DFT results

hybrid DFT (HSE06) predicts that the Cu_Ta defect in fergusonite YTaO4 in No. 15 (25% Cu-doped) has a theoretical largest energy gap near the Fermi level of 2.770 eV, a M_tot per cell of 2 μB and a highest spin moment of any atom of 0.821 μB. In experiments on undoped YTaO4 (C2/c), the band gap is 5.0 eV (transmittance).
r2SCAN with HSE06 band edges predicts that interstitial N in β-Si3N4 in P63/m has an E(−/3−) - E_VBM of 3.69 eV and an E_CBM - E(−/3−) of 2.08 eV.
DFT (r2SCAN) gives the (0001) surface of Mn3Ni2Zn in P-3m1 a surface formation energy of 1.71 J/m².
DFT (r2SCAN) predicts that a small electron polaron in La3AgSiSe7 in No. 173 (remark: no self-trapped carrier was found) has a trapping energy E_trap of 0.00 eV.
DFT (r2SCAN) predicts that Sr2Ag7In in No. 115 has an average partial charge on strontium by Bader partitioning of 1.42 e, an average partial charge on silver by Bader partitioning of -0.43 e and an average partial charge on indium by Bader partitioning of 0.17 e.
MACE-MPA-0 (machine-learned potential) predicts that BaSrCa2S8 in P2 has an incompressibility of 41 GPa.
DFT (r2SCAN) predicts that Rh5IrS8 in F-43m has an abs. cross section per particle volume (small sphere in water, 400–700 nm) of 16 μm²/μm³ and an abs. cross section per particle volume (small sphere in water, 700–1350 nm) of 9.6 μm²/μm³.
DFT (r2SCAN) predicts that Ba2Mg5In5 in No. 47 has a shortest Mg–In bond length of 2.99 angstrom, a shortest In–In distance of 3.11 angstrom and a shortest Ba–In bond length of 3.64 angstrom.
r2SCAN+rVV10 with HSE06 band edges gives I4/mmm In(001) on Pc Ag2ZnSiS4(010) (remark: this method failed a lab check: a barrier's change between two metals on one substrate) a Schottky barrier to the conduction band of 1.25 eV and a Schottky barrier to the valence band of 1.73 eV.
DFT (r2SCAN) gives CuMoO3F2 in No. 11 (at T = 300 K) a cubic anharmonicity of the forces at classical thermal amplitudes as a percentage of the harmonic term of 15, a percent of heat-carrying phonon scattering due to four-phonon processes of 16 and a percentage of lattice thermal conductivity from wave-like tunnelling of 19.
r2SCAN with spin–orbit coupling gives p-type carriers in Hf2TeS6 in No. 12 (remark: The undoped crystal's own electrons and holes change the coefficient by 10 μV/K or more up to 10¹⁸ per cm³ at 900 K, and the second set's often at heavier doping and lower temperature too. Those values hang on the gap, and on giving electrons and holes the same relaxation time. r2SCAN usually makes a gap too narrow. HSE06 gives these bands a gap of 1.75 eV) a maximum S²σ/τ at 300 K of 14 ×10¹⁰ W/(m K² s), a maximum S²σ/τ at 600 K of 26 ×10¹⁰ W/(m K² s) and a maximum S²σ/τ at 900 K of 33 ×10¹⁰ W/(m K² s).
r2SCAN+rVV10 predicts that (NH4)2MoO4 in No. 12 has an E_form of -1.03 eV atom⁻¹.
DFT (r2SCAN) predicts that Sc4ZrN2 in No. 11 has a net magnetic moment μ of 0.00 μB per atom.
DFT-PBEsol predicts that LiBa4TaNb2O12 in No. 139 (remark: doubtful) has an orientationally averaged effective hole mass (harmonic average) of 1.557 m_e.
DFT (r2SCAN) gives La2CoSb4 in No. 115 an E_form of -0.85 eV atom⁻¹.
DFT (r2SCAN) predicts that NaCrHfS4 in P2/m has a largest spin magnetic moment in an atom-centered sphere of 2.77 μB.
hybrid DFT (HSE06) predicts that NaBaRu2O8 in No. 12 has a highest Ru on-site moment magnitude within atom-centered spheres of 0.64 μB and a highest O on-site moment magnitude within atom-centered spheres of 0.15 μB.
DFT (r2SCAN) predicts that Ba6Ti5OS15 in No. 20 has a ⟨ħω_LO⟩ of 30 meV.
r2SCAN+rVV10 gives ZnSnSbAs in I212121 (at 300 K) a lattice thermal conductivity along the a axis within a single 100 nm grain of 5.2 W/m·K, a lattice contribution to the thermal conductivity along b within one grain of size 100 nm of 5.0 W/m·K and a single-grain lattice thermal conductivity κl (c axis, 100 nm grain) of 4.3 W/m·K.
r2SCAN+U predicts that Bi2NiScO6 in No. 7 has a largest spin magnetic moment in an atom-centered sphere of 1.70 μB, an avg. spin splitting (VBM − 1 eV to VBM) of 0.037 eV, an average spin splitting in the lowest 1 eV of unoccupied states of 0.029 eV and an energy of the most stable non-altermagnetic spin configuration with respect to the most stable altermagnetic one of 4.7 meV per magnetic atom.
r2SCAN+U predicts that BaCo(PO4)2 in R-3 has a TCW of -23 K.
PBEsol+DMFT gives W4CoGaS8 in No. 216 a largest lasting magnetic moment of any d shell in the paramagnetic regime of 0.591 μB, a maximum short-time (τ = 0) d-shell moment of 1.385 μB and a quasiparticle mass renormalization of 1.286.
r2SCAN+rVV10 with HSE06 band edges predicts that InNbO4(110) covered by Hf3Ge2(110) (remark: this method failed a lab check: a barrier's change between two metals on one substrate) has a Schottky barrier to the conduction band of 0.469 eV and a Schottky barrier to the valence band of 4.40 eV.
r2SCAN+U gives Na5CoF8 in Cmmm a volume of 13.9 Å³ per atom.